First-principles data

| crystal | space group | system | functional | remark | computed band gap [eV] | lab value |
|---|---|---|---|---|---|---|
| InGaN<sub>2</sub> | No. 156 | +1.2% equibiaxial strain in (0001) | GLLB-SC | - | 1.07 | In0.5Ga0.5N (alloy, wurtzite, P63mc): band gap 1.75 eV (film, 295 K, optical absorption) |
| Sr2Fe2O5 | Pmmm | - | r2SCAN+U | - | 0.00 | Sr2Fe2O5 (Ima2): band gap 2.0 eV (film, optical transmission edge) |
| LuZnON | No. 156 | - | HSE06 hybrid DFT | - | 3.15 | - |
| GaVMo2O6 | R3, #146 | - | r2SCAN+U+rVV10 | - | 1.42 | - |
| GeBi2Te4 | - | sheet | HSE06@PBE | - | 1.38 | - |
| BeGeV<sub>2</sub>O<sub>8</sub> | No. 81 | - | DD-r2SCANH with spin-orbit coupling | - | 6.90 | - |
| Lu3InP | Pm-3m | - | optB88-vdW | - | 0.00 | - |
| S4N2 | P42nm | - | r2SCAN+D4 | - | 1.53 | - |
| ZnCdB4H16 | Cmm2 | - | HSE06 hybrid DFT | - | 5.02 | - |
| PbHgF<sub>4</sub> | No. 123 | - | HSE06 hybrid DFT | - | 3.25 | - |
| Ti<sub>2</sub>Ta<sub>2</sub>Hg<sub>2</sub>C<sub>3</sub> | No. 164 | - | HSE06 hybrid DFT | - | 0.00 | - |
| LiRaPo<sub>3</sub> | No. 63 | - | r2SCAN+rVV10 | - | 0.00 | - |
| NaLiAg<sub>2</sub>I<sub>4</sub> | No. 119 | - | r2SCAN meta-GGA | - | 2.03 | - |
| Li<sub>2</sub>ZrS<sub>3</sub> | No. 2 | - | HSE06 hybrid DFT | - | 1.90 | - |
| TlBiTe<sub>2</sub> | No. 166 | - | DFT-LDA | doubtful: the gap is so narrow that the bands may be crossed or inverted | 0.03 | - |
| Ga<sub>2</sub>AlN<sub>3</sub> | No. 156 | +1% equibiaxial strain in (0001) | B3LYP | - | 4.01 | Ga2AlN3 (alloy, P63mc): band gap 4.09 eV (film, photoluminescence peak) |
| K3AuHg2Pb2 | C2/m | - | HSE06 hybrid DFT | - | 0.14 | - |
| RbHgGeF6 | C2/m | - | HSE06 hybrid DFT | - | 4.11 | - |
| KBS<sub>2</sub>O<sub>8</sub> | No. 5 | - | HSE06 hybrid DFT | - | 7.88 | - |
| brucite MgH<sub>2</sub>O<sub>2</sub> | No. 164 | - | r2SCAN+D3(BJ) | - | 5.37 | - |
| AlPO4 | Cmcm | - | HSE06 hybrid DFT | - | 7.29 | AlPO4 (phase not stated): optical gap 8.1 eV |
| zincblende AlAs | No. 216 | +3% uniaxial deformation along [001] | r2SCAN meta-GGA | - | 1.69 | unstrained AlAs (F-43m): band gap 2.16 eV (approximate) |
| anatase TiO<sub>2</sub> | No. 141 | -1% equibiaxial strain in (001) | GFN1-xTB (tight binding) | - | 1.73 | unstrained TiO2 (anatase, I41/amd): band gap 3.14 eV (powder, single-beam photoacoustic spectroscopy) |
| CuInHfTiO<sub>6</sub> | No. 146 | - | PBE0 | - | 3.23 | - |